GeSe4Sn2Sr (Pm)
functional: r2SCAN+rVV10
V/N: 26 Å³ per atom

H2Na2O (Pm)
functional: PBEsol
V/N: 12 Å³ per atom

CuGa2LiTe4 (I-4)
functional: LDA
V/N: 27 Å³ per atom

MAX-phase CGeTi2, +1.5% uniaxial deformation along [0001]
functional: RPBE
V/N: 14 Å³ per atom

AlIn2N3 (P-3m1), -2.4% uniaxial deformation along [0001]
functional: PBEsol
V/N: 11 Å³ per atom

La2SSn (R-3m)
functional: PBE
V/N: 30 Å³ per atom

LiMgNiBe3 (R3m)
functional: r2SCAN
V/N: 11 Å³ per atom

BrCl3Nb2O3 (Pna21)
functional: r2SCAN
V/N: 25 Å³ per atom

Br2NbO (C2)
functional: vdW-DF3-opt2
V/N: 23 Å³ per atom

CdS2Zn (P-4m2)
functional: rev-vdW-DF2
V/N: 23 Å³ per atom

AsO4Sb (Pnma)
functional: HSE06
V/N: 17 Å³ per atom
expt.: AsO4Sb (P21/m): volume = 14.65 Å³/atom (diffraction)

Ag2AuIn (P4/mmm)
functional: SevenNet-0 (machine-learned potential)
V/N: 19 Å³ per atom

AlGa15Li16O32 (R-3m)
functional: r2SCAN
V/N: 9 Å³ per atom

Ca2P3Pd4 (I-4m2)
functional: r2SCAN
V/N: 18 Å³ per atom

Cr2HgSe4 (P63mc)
functional: r2SCAN
V/N: 22 Å³ per atom

PtO2 (Pa-3)
functional: HSE06+D3
V/N: 10 Å³ per atom

LiRhSe2 (R3m)
functional: PBEsol
V/N: 19 Å³ per atom

CdZnSe2 (P-4m2), at 2 GPa
functional: Stillinger-Weber (force field)
V/N: 24 Å³ per atom

Be4ScTi (F-43m)
functional: PBE
V/N: 12 Å³ per atom

TiNbC2 (P-3m1)
functional: MACE-MPA-0 (machine-learned potential)
V/N: 11 Å³ per atom

hcp Li, -1.5% uniaxial deformation along [0001]
functional: r2SCAN
V/N: 21 Å³ per atom
expt.: unstrained Li (P63/mmc): volume = 21.34 Å³/atom (78 K, diffraction)

PtSr3 (I4/mcm)
functional: PBE
V/N: 36 Å³ per atom

rocksalt SSc (Fm-3m)
functional: SevenNet-l3i5 (machine-learned potential)
V/N: 18 Å³ per atom
expt.: volume = 17.23 Å³/atom (diffraction)

In2TiO5 (C2/m)
functional: r2SCAN
V/N: 12 Å³ per atom